DFT results

Within r2SCAN meta-GGA, the (010) surface of TiNbO4 in Cm (ending in O over 2 O) is found to have a surface energy γ of 0.75 J m⁻².
monoclinic KTl2NpBr6 in P21/c was studied in HSE06 hybrid DFT, where its calculated minimum direct band gap equals 3.70 eV.
tetragonal Ag2BeGeO4 in I-4 was studied in r2SCAN shifted to the HSE06 gap, where its calculated blueshift of the absorption onset from the bandgap equals 0.40 eV, its direct-transition absorption onset at α = 10 × 10⁴ cm⁻¹ equals 4.64 eV, its direct optical absorption coefficient α at λ = 589 nm equals 0.00 per μm and its limiting efficiency of a 0.5-micrometre-thick solar cell based on the direct absorption spectrum equals 8.5 %.
Rh(111) on ZrO2(001) (tetragonal zirconia structure) was studied in r2SCAN+rVV10 with HSE06 band edges, where its Schottky barrier to the conduction band equals 1.81 eV.
trigonal W2Ti4C5Si in P3m1 (on the lattice of W2Mo4C5Si) was studied in OFR2, where its D(E) averaged from about 0.4 eV below to about 0.4 eV above E_F equals 0.526 states/eV per atom.
Within r2SCAN meta-GGA, cubic Li2ZnGe in F-43m is found to have a second-order elastic constant C11 of 95.0 GPa, a second-order elastic constant C12 of 36.7 GPa and a second-order elastic constant C44 of 69.1 GPa.
Within r2SCAN+rVV10, kieserite (MgSO4·H2O) is found to have a mean atomic volume of 9.7 A^3/atom. Experimentally, it has a volume of 9.88 Å³/atom (diffraction).
EuBi2O4Cl in P4/mmm was studied in r2SCAN shifted to the HSE06 gap, where its ordinary index n_o at 589 nm (E ⊥ c) equals 2.28 and its n_c(589 nm) equals 2.19.